{"compound": "Cd2 Ge1 P4 Sn1", "space_group": "I-4", "method": "r²SCAN", "volume [Å³/atom]": 24}
{"compound": "antiperovskite Yb3SnO", "space_group": "Pm-3m", "method": "r²SCAN", "volume [Å³/atom]": 22, "expt.": "volume 22.63 Å³/atom (diffraction)"}
{"compound": "La2Ru3CoIn4", "space_group": "P-4m2", "method": "HSE12s", "volume [Å³/atom]": 22}
{"compound": "Bi2 Ni1 Ru1 Ti2", "space_group": "I-42d", "system": "(001) in-plane biaxial strain of -0.8%", "method": "HSE06", "volume [Å³/atom]": 19}
{"compound": "P1 Si1 W2", "space_group": "P4mm", "method": "r²SCAN", "volume [Å³/atom]": 14}
{"compound": "ZrTe3", "space_group": "P21/m", "method": "r2SCAN+rVV10", "volume [Å³/atom]": 30, "expt.": "volume 28.95 Å³/atom (293 K, diffraction)"}
{"compound": "Hf3SbN2", "space_group": "P63/mmc", "method": "r²SCAN", "volume [Å³/atom]": 15}
{"compound": "Ir3 Ti4", "space_group": "P-1", "method": "r²SCAN", "volume [Å³/atom]": 15}